DFT results

When a (101) slab of AcRuGe in I41md is calculated with r2SCAN, the surface formation energy is 1.05 J/m2.
When the GaPO4 cancrinite framework at a temperature of 333 K and a pressure of 8 bar is calculated with PBE-D3(BJ), the energy relative to the quartz analog is 10.3 kJ/mol per T.
When In2AlN2As in I-4m2 is calculated with PBEsol, the bulk modulus K is 110 GPa.
When CsSn2O3F3 in F-43m is calculated with r2SCAN, the V/N is 16.8 A^3/atom.
When rock-salt ScN in Fm-3m (-1% uniaxial strain along [001]) is calculated with r2SCAN, the calculated E_gap is 0.27 eV. Experimentally, unstrained ScN (rock salt, Fm-3m) has a band gap of 1.2 eV (ARPES).
We ran r2SCAN on ScCo6Ge6 in P6/mmm and found that its volumetric mass density is 8.32 g/cm^3, its energy relative to competing phases is 33 meV/atom, its atomization energy per atom is 4.49 eV atom⁻¹ and its N(E_F) is 0.39 per eV per atom.
We ran HSE06 on LiBeAs in P4/nmm and found that its ΔH_f is -0.57 eV atom⁻¹.
We ran PBEsol on cubic Mg2Si (+3% uniaxial strain along [001]) and found that its polycrystalline shear modulus in the Voigt-Reuss-Hill approximation is 44.77 GPa, its E_VRH is 104.2 GPa, its strain-induced change in total energy is 6.371 meV/atom, its stress along the uniaxial loading direction (positive for tension) is 3.207 GPa, its Poisson's ratio ν_H in the Hill approximation is 0.164 and its longitudinal wave speed c_L in a polycrystal is 7.510 km s⁻¹. When unstrained Mg2Si (Fm-3m) is measured, the shear modulus is 47.6 GPa (single crystal, isotropic average of measured single-crystal elastic constants) and the Poisson's ratio is 0.18. When unstrained Mg2Si (antifluorite, Fm-3m) is measured, the Young's modulus is 120 GPa.